With r2SCAN+rVV10, we obtain for YCl3 (P-31c, #163) a formation energy of -2.7 eV/atom. As measured, YCl3 (C2/m) has a formation enthalpy of -1006 kJ/mol (298 K, solution calorimetry in 4 N HX).